DFT results

| Crystal | Space group | System | Method | Remark | Result | expt. |
|---|---|---|---|---|---|---|
| Cs3Al2Cr4F21 | C2221 | - | a learned potential, harmonic, on a structure that the potential relaxed and DFT didn't | - | minimum optical mode frequency at Γ from a machine-learning force field (MLFF, imaginary modes negative) 26 cm-1; ω_max(Γ) (MLIP, no LO-TO splitting) 721 cm-1; phonon ω_min over cell-doubling q (ML potential, < 0 if imaginary) -52 cm-1; frequency of the most unstable phonon mode with a machine-learned interatomic potential (negative, or 0 if all modes are stable) -52 cm-1; highest phonon frequency from a machine-learned interatomic potential 734 cm-1 | - |
| Zr2RuC | P63/mmc | - | AM05 | - | density of states N(E) averaged over approximately EF ± 0.2 eV 0.672 states/eV per atom | - |
| cubic NbC | - | 6 GPa | PBEsol | - | volume per atom 10.8 Å^3/atom | NbC (Fm-3m) at ambient pressure: volume 11.16 Å³/atom (diffraction) |
| Ca4GeS5 | I4/mmm | - | a calculation of effective masses (r2SCAN on HSE06's structure, without spin-orbit coupling) | or more | effective electron mass mn* in the direction of largest mass 50 m_e; mh* along the heaviest direction 50 m_e | - |